ZnSiO$_3$ (R3c) | mBEEF | atomic volume 8.4 Å3/atom; vs lab value: ZnSiO3 (C2/c): volume 11.05 Å³/atom (diffraction)
PdAu$_2$Te$_4$ (Imma) | r²SCAN+rVV10 | atomic volume 27.2 Å3/atom